DFT results

Formula & Space group & Case & expt. & Theory & Remark & Result \\
\hline
SrBiCuS$_3$ & #62 & - & - & r2SCAN & - & electron density of states mass 1.5 m_e; effective density of conduction states at 300 K 4.6e+19 per cm³; distance to the next conduction band 0.00 eV; hole mass 1.8 m_e; hole density of states mass 2.0 m_e; effective density of valence states at 300 K 7e+19 per cm³ \\
PbHoCuSe3 & Pnma & - & - & r2SCAN & - & mean phonon frequency (Pb) 46 cm-1; mean phonon frequency (Ho) 99 cm-1; mean phonon frequency (Cu) 112 cm-1; mean phonon frequency (Se) 135 cm-1 \\
CsNp$_2$S$_5$ & #71 & - & - & r2SCAN+rVV10 & - & volume 25.5 Å³ per atom \\
NaNi$_4$Zn$_8$ & #139 & - & - & r2SCAN & - & energy of formation -0.19 eV per atom \\
MgCrF$_6$ & #148 & - & - & r2SCAN+U & - & elastic constant (C11) 65.5 GPa; elastic constant (C12) -18.2 GPa; elastic constant (C13) 25.0 GPa; elastic constant (C33) 102 GPa; elastic constant (C44) 53.1 GPa; elastic constant (C14) -23.8 GPa \\
ZnInAlTeSe3 & P1 & - & - & r2SCAN+rVV10 & - & vibrational free energy (50 K) 29 meV/atom; vibrational free energy (100 K) 23 meV/atom; vibrational free energy (200 K) 1 meV/atom; vibrational free energy (298 K) -32 meV/atom; vibrational free energy (600 K) -177 meV/atom; vibrational free energy (1000 K) -429 meV/atom \\
Sn$_3$TeSe$_5$ & #146 & +0.75% biaxial strain in the (0001) plane & - & LDA & - & lowest optical phonon at the zone centre (negative if imaginary) 56.35 cm⁻¹ \\
LiPd$_2$Bi$_2$ & #71 & - & - & r2SCAN & - & shear modulus 20 GPa; Young's modulus 56 GPa \\
YBiI$_6$ & #5 & - & - & r2SCAN+rVV10 & - & nearest neighbours (Y–I) 3.03 Å; nearest neighbours (Bi–I) 3.08 Å \\
MgB$_2$C$_2$ & #58 & - & - & GW (G0W0 from r2SCAN) & - & calculated band gap 2.41 eV \\
Ta$_2$Mn$_3$Fe & #166 & - & - & r2SCAN & - & field gradient Vzz (Ta) -3.85 ×10²¹ V/m²; field gradient's asymmetry (Ta) 0.80; quadrupole coupling size (Ta) 295 MHz; highest NQR line (Ta) 59.0 MHz; field gradient Vzz (Mn) -1.66 ×10²¹ V/m²; field gradient's asymmetry (Mn) 0.08 \\
Rb$_2$P$_3$N$_3$ & #69 & - & - & PBEsol & doubtful: two programs disagree under PBEsol & energy of mixing from RbN3 and RbP3 in the I4/mcm structure 141.7 meV/atom \\
Ag(O$_2$)F & #20 & - & - & r2SCAN & - & field gradient Vzz (F) -3.23 ×10²¹ V/m²; field gradient's asymmetry (F) 0.32 \\
CsLaS$_2$ & #166 & at 300 K & - & r2SCAN+rVV10 & - & lattice thermal conductivity within one 100 nm grain (a) 2.7 W/(m K); lattice thermal conductivity within one 100 nm grain (b) 2.7 W/(m K); lattice thermal conductivity within one 100 nm grain (c) 1.5 W/(m K) \\
CF$_5$NS$_2$ & #2 & - & volume = 15.72 Å³/atom (diffraction) & PBEsol+D3 & - & volume 13.0 Å³ per atom \\
Ni$_3$N (nickel nitride) & #182 & dilute solid solution of copper & - & r2SCAN & it replaces Ni & heat of solution at saturation 0.49 eV; change of volume 1.5 Å³ per solute atom \\
Sc$_6$C$_2$Bi$_3$ & #139 & - & - & r2SCAN & - & mean interband ε2 from 800 to 2500 nm 15 \\
Ca2Pt7Si12 & P-3 & - & - & r2SCAN & - & permittivity at 633 nm (ε1) 5.7; permittivity at 633 nm (ε2) 20 \\
C14H14IMnO6 & P21 & - & - & r2SCAN+rVV10 & - & energy above hull 298 meV/atom; cohesive energy 4.83 eV/atom; density 1.98 g/cm³; formation energy with spin-orbit coupling -0.310 eV/atom \\
RhSn2 & Fm-3m & Bi substituting for Sn, 1 in 16 & - & PBEsol & doubtful & substitution energy 0.53 eV \\
cubic barium fluoride & #225 & substitutional Sr impurity at the Ba site ($\mathrm{Sr_{Ba}}$) & - & r2SCAN with HSE06 band edges & - & unpaired electrons (charge +1) 1; unpaired electrons (charge 0) 0.00; unpaired electrons (charge -1) 1 \\
Rh$_2$CoIn & #139 & - & - & PBEsol+DMFT & - & largest lasting moment of a d shell in the paramagnet 1.816 μB; largest instantaneous moment of a d shell 1.993 μB \\
K$_2$HgO$_2$(001) covered by LaMg(100) & - & - & - & r2SCAN+rVV10 & this method failed a lab check: work of separation & work of separation 3.18 J/m² \\
Na$_4$CrSbO$_6$ & #5 & - & - & r2SCAN+U shifted to the HSE06 gap & - & onset of direct absorption at 1 per μm 4.84 eV; calculated onset above band gap 0.64 eV; onset of direct absorption at 10 per μm 5.66 eV; direct absorption at 589 nm 0.00 per μm; efficiency of an ideal solar cell 0.5 μm thick by direct absorption 0.0 % \\